Within HSE06@PBE, LiNbO3-type ZnGeO3 (space group R3c) is found to have a computed band gap of 3.50 eV.
RuNiAl2 (space group P4/mmm) (on the lattice of RuNiSi2) was studied in LDA, where its computed band gap equals 0.00 eV.
CsCl-type IrAl was studied in GGA-PBE, where its ν_VRH equals 0.327, its polycrystalline longitudinal sound velocity equals 5.160 km/s, its polycrystalline transverse sound velocity equals 2.618 km/s and its θD^el equals 365.0 K.
Within r²SCAN+rVV10, Ag2Pb3Se4 (space group R-3m) is found to have a net spin moment of 0.00 μB per atom.
ordered W0.5Mo0.5S2 (space group P-6m2) was studied in LDA, where its conduction-band effective mass equals 0.53 m0.
Within r²SCAN+D4, PSBr7 (space group C2/m) is found to have a mass density of 2.97 g/cm^3 and a signed distance to the hull of all other phases (positive above) of 79 meV atom⁻¹.
LaH (space group P6_3/mmc) was studied in GGA-PBEsol, where its mass density equals 6.748 g/cm^3, its mean NN distance equals 2.599 angstrom, its unit cell dimension a equals 3.452 angstrom, its unit-cell edge length c equals 6.672 angstrom and its average distance from the H site to its 6 nearest neighbors equals 2.599 angstrom.
Mg2Pd3CuBi3 (space group P3m1) was studied in r²SCAN+rVV10, where its mass density equals 9.11 g/cm^3, its signed distance to the hull of all other phases (positive above) equals 86 meV atom⁻¹, its cohesive energy equals 3.50 eV atom⁻¹ and its total density of states (TDOS) at EF equals 0.38 per eV per atom.
Cs2YbF4 (space group I4/mmm) was studied in r²SCAN (remark: the magnetic order is undecided), where its highest magnetic moment on any atom equals 0.07 μ_B, its magnetic polarization J equals 0.01 T, its absolute spin polarisation at the Fermi level equals 85 % and its energy by which FM order is favored over the best competing order equals 2 meV per magnetic atom.
Rb2NiO2 (space group I4/mmm) was studied in r²SCAN, where its highest magnetic moment on any atom equals 1.28 μ_B, its magnetic polarization J equals 0.00 T and its energy by which FM order is favored over the best competing order equals -5 meV per magnetic atom.
Within GGA-PBEsol, delafossite CuAlO2 (space group R-3m) (-1% biaxial strain in the (0001) plane) is found to have a wavenumber of the lowest-lying optical phonon at the Brillouin zone centre (negative if imaginary) of 152.9 cm^-1, a mean κ_lat (T = 300 K) of 69.88 W/(m K), a κL (⊥ c, 300 K) of 65.56 W/(m K) and an isotropic average of the lattice thermal conductivity tensor at 300 K in the absence of isotopic disorder of 70.91 W/(m K). Measurements on unstrained CuAlO2 (delafossite, R-3m) find a thermal conductivity of 3.5 W/(m K) (298 K).
Within r²SCAN+rVV10, rock-salt CsCl (space group Fm-3m) is found to have a computed direct gap Eg^dir of 5.48 eV. Experimentally, CsCl (Pm-3m) has a band gap of 8.3 eV.